First-principles data

At the r2SCAN+rVV10 level, Ba$_5$LaSe$_6$ (C2/m) shows a shear modulus of 25.8 GPa, a Young's modulus of 65.1 GPa, a Poisson ratio of 0.26, a density of 5.24 g/cm³, a hydrostatic bulk modulus of 45.5 GPa and a universal anisotropy index of 1.4.

Experiment gives C7H4NiO2S7 (C2/c) at ambient pressure a volume of 15.38 Å³/atom (diffraction). According to HSE06+D3(BJ), C$_7$H$_4$NiO$_2$S$_7$ (C2/c) (at 4 GPa) has a volume of 12 Å³/atom.

According to DFT (r2SCAN), VCo$_2$Pd (R$\bar{3}$m) has a magnetisation of 0.26 T and a spin polarisation at Fermi level of -57 %.

At the r2SCAN+rVV10 with HSE06 band edges level, Pm-3m ZrRu(110) on R-3m YOF(0001) (remark: this method failed a lab check: a barrier's change between two metals on one substrate) shows an electron barrier of 2.33 eV and a hole barrier of 4.33 eV.

At the DFT (r2SCAN) level, LaPt$_2$B (P6$_2$22) shows an electron phonon coupling lambda of 0.31, a three lowest branches share of lambda of 23 %, a superconducting temperature of 0.00 K, a superconducting temperature anisotropic of 0.00 K, a Sommerfeld coefficient with phonon enhancement of 3.3 mJ/(K² mol of formula units) and a states of both spins at Fermi level of 0.26 per eV per atom.

According to DFT (r2SCAN), AcVOSe$_2$ (C2/m) has a theoretical band gap with spin-orbit coupling of 0.00 eV.

At the DFT (r2SCAN) level, GeW$_2$O$_6$ (P4$_2$/mnm) shows a volume of 11 Å³/atom.

According to DFT (r2SCAN), CuPt-ordered GaAlAs$_2$ has a volume of 23 Å³/atom.